DFT results

Na2CaP4O12 (P4/nbm) was studied in r2SCAN meta-GGA, where its root-mean-square displacement of Na along one axis at 298 K equals 0.134 angstrom, its root-mean-square displacement of Ca along one axis at 298 K equals 0.085 angstrom, its root-mean-square displacement of P along one axis at 298 K equals 0.074 angstrom and its root-mean-square displacement of O along one axis at 298 K equals 0.094 angstrom. thortveitite-type In2Si2O7 was studied in r2SCAN meta-GGA, where its net magnetic moment μ equals 0.00 μB/atom. Ag2MnS3 (Cc) was studied in r2SCAN meta-GGA, where its magnetic polarization J equals 0.27 T and its degree of spin polarisation at the Fermi energy equals 100 %. YAgZn2 (Cmcm) was studied in r2SCAN meta-GGA (remark: metallic, and in good metals electrons carry most of the heat), where its bulk-to-shear modulus ratio equals 3.53, its vl equals 4.00 km s⁻¹, its transverse sound velocity equals 1.82 km s⁻¹, its mean sound velocity vm equals 2.05 km s⁻¹, its θD equals 229 K and its minimum lattice thermal conductivity equals 0.60 W/mK. Ca3Mn2Ir2O12(011) surface (P1) was studied in r2SCAN meta-GGA, where its surface energy γ equals 1.15 J m⁻². La3LuNa4O4 (I4mm) was studied in DFT (PBEsol), where its electronic density of states near the Fermi level (within about 0.4 eV) equals 0.440 states/eV per atom, its isotropic shear modulus μ (Hill approximation) equals 15.10 GPa, its isotropic Young's modulus in the Voigt–Reuss–Hill (VRH) scheme equals 36.21 GPa, its C11 equals 75.58 GPa, its C12 equals 4.22 GPa and its C13 equals 11.73 GPa. Bi2ZnZrO6 (R3) was studied in r2SCAN meta-GGA, where its energy above the ground-state hull equals 74 meV atom⁻¹, its crystal binding energy relative to isolated atoms equals 4.89 eV atom⁻¹, its volumetric mass density equals 8.06 g/cm³ and its energy of formation including the spin-orbit interaction equals -1.924 eV atom⁻¹. rhombohedral oxyfluoride-type YOF (0001) covered by La (111) was studied in r2SCAN+rVV10 (remark: this method failed a lab check: a work of adhesion's change between two substrates), where its work of interfacial separation per unit area equals 0.840 J m⁻², its work of adhesion (capped at twice the metal surface energy) equals 0.841 J m⁻² and its wetting angle θ equals 90.7 deg. K2Mg3H8 (C2/m) was studied in r2SCAN shifted to the HSE06 gap, where its photon energy at which the direct absorption coefficient reaches 1 μm⁻¹ equals 5.11 eV, its calculated optical absorption onset relative to Eg equals 0.69 eV, its photon energy at which the direct absorption coefficient reaches 10 μm⁻¹ equals 5.51 eV, its α at 589 nm (direct transitions only) equals 0.00 per μm and its ideal solar cell efficiency for a 0.5 μm thick absorber with direct absorption only equals 0.0 %. Within HSE06 hybrid DFT, In3AlP4 (I-42m) is found to have a net magnetic moment μ of 0.00 μB/atom. Within GW (G0W0@r2SCAN), Sr2NH (R-3m) is found to have a calculated bandgap energy of 2.98 eV. Within HSE06 hybrid DFT, YZn2Al2 (I4/mmm) (remark: without LO-TO splitting) is found to have an ω_max(Γ) of 292 cm-1. Within r2SCAN+rVV10, Rb2ThI2Cl4 (I4/mmm) is found to have a VB1–VB2 splitting of 0.00 eV. Within r2SCAN meta-GGA, Ti2Ni (Fd-3m) is found to have an elastic modulus c11 of 227 GPa, an elastic modulus c12 of 113 GPa and an elastic modulus c44 of 46.6 GPa. Within r2SCAN meta-GGA, MgSiO3 perovskite is found to have a density-of-states mass of conduction electrons of 0.45 mₑ, an effective density of states for electrons at T = 300 K of 7.5e+18 cm^-3, a CB1–CB2 separation of 2.28 eV, a mh* of 2.1 mₑ, a valence band DOS mass of 4.4 mₑ and a valence-band effective DOS at 300 K of 2.3e+20 cm^-3. Within r2SCAN meta-GGA, Cu2MnSiS4 (Pmn21) is found to have a root-mean-square displacement of Cu along one axis at 0 K of 0.053 angstrom, a root-mean-square displacement of Mn along one axis at 0 K of 0.052 angstrom, a root-mean-square displacement of Si along one axis at 0 K of 0.048 angstrom and a root-mean-square displacement of S along one axis at 0 K of 0.050 angstrom. Within r2SCAN meta-GGA, Na4Be4AsP3 (I4mm) (at 9 GPa) is found to have a unit-cell parameter a of 5.177 angstrom, a cell length c of 12.70 angstrom, a volumetric mass density of 2.887 g/cm³, a mean NN distance of 2.394 angstrom, a shortest As nearest-neighbour distance of 2.279 angstrom and a distance from arsenic to the furthest atom in its first coordination sphere of 2.279 angstrom. Within r2SCAN meta-GGA, Ca2PtPdSn4 (Amm2) is found to have a unit-cell parameter a of 7.458 angstrom, a b-axis lattice constant of 4.429 angstrom and a cell length c of 11.21 angstrom. Within r2SCAN meta-GGA, BeMg3Se4 (R3m) is found to have a formation energy of -1.26 eV atom⁻¹. Within r2SCAN meta-GGA, Pd5Ag4Zn (P4/mmm) is found to have an average volume of palladium atoms by Bader partitioning of 16.5 Å³, an average volume of silver atoms by Bader partitioning of 15.8 Å³ and an average volume of zinc atoms by Bader partitioning of 10.6 Å³. Measurements on Ba2Ni7F18 (P-1) find a volume of 12.29 Å³/atom (diffraction). Ba2Ni7F18 (P-1) was studied in r2SCAN+U, where its mean atomic volume equals 12.3 Å³/atom. Within r2SCAN with spin–orbit coupling, BaCa2Sb2 (P-3m1) (remark: The undoped crystal's own electrons and holes change the coefficient by 10 μV/K or more up to 10¹⁸ per cm³ at 900 K, and the second set's often at heavier doping and lower temperature too. Those values hang on the gap, and on giving electrons and holes the same relaxation time. r2SCAN usually makes a gap too narrow. HSE06 gives these bands a gap of 1.62 eV) is found to have an intrinsic conductivity per unit relaxation time (σ/τ) at T = 900 K of 0.0018 ×10¹⁸ per Ω m s. Within r2SCAN meta-GGA, NiV2S4 (C2/m) is found to have a modulus of elasticity in shear of 55 GPa and an E of 135 GPa. Within r2SCAN meta-GGA, LaY2AlN (P4/mmm) is found to have a principal component of the electric field gradient at the aluminum site of 0.74 ×10²¹ V/m², an asymmetry parameter η of the Al EFG tensor of 0.00, an absolute value of eQV_zz/h at the aluminum nucleus of 2.63 MHz, a highest-frequency Al NQR line of 0.789 MHz, a principal component of the electric field gradient at the nitrogen site of -1.40 ×10²¹ V/m² and an asymmetry parameter η of the N EFG tensor of 0.00. Within r2SCAN meta-GGA, TiV2PtN (P4/mmm) is found to have a Ti 3d PDOS per atom integrated over occupied states of 2.7, a normalized first moment of the occupied Ti 3d projected density of states about EF of -2.46 eV, a V 3d PDOS per atom integrated over occupied states of 3.7, a normalized first moment of the occupied V 3d projected density of states about EF of -1.97 eV, a Pt 5d PDOS per atom integrated over occupied states of 8.9 and a normalized first moment of the occupied Pt 5d projected density of states about EF of -3.68 eV. The point defect Ga(Zn) in stannite CuZn2GaSe4 (I-42m) (in the growth that favours it most) was studied in r2SCAN with HSE06 band edges, where its midgap formation energy equals 0.23 eV. Within r2SCAN meta-GGA, Ba6Pd2PtAg (R3) is found to have a mean atomic volume of 41.5 Å³/atom. Mg2Al3CrS8 (R-3m) was studied in r2SCAN meta-GGA, where its net magnetic moment μ equals 0.00 μB/atom. columbite-type NiV2O6 was studied in r2SCAN+U and HSE06, where its max. polar LO freq. equals 918 cm-1. Within r2SCAN meta-GGA, Au6InO8Cl (Fm-3m) is found to have an optical absorption per unit volume of a small spherical particle in water between 400 and 700 nm of 6.1 μm²/μm³ and an optical absorption per unit volume of a small spherical particle in water between 700 and 1350 nm of 17 μm²/μm³. Within LAK, LuCd4O(BO3)3 (Cm) is found to have a calculated bandgap energy of 2.66 eV. Y2Ir2Ge (Immm) was studied in derived from r2SCAN and from the RPA on formation and cohesion (on r2SCAN's orbitals), where its random-phase approximation energy of formation relative to the DFT value equals 0.03 eV atom⁻¹.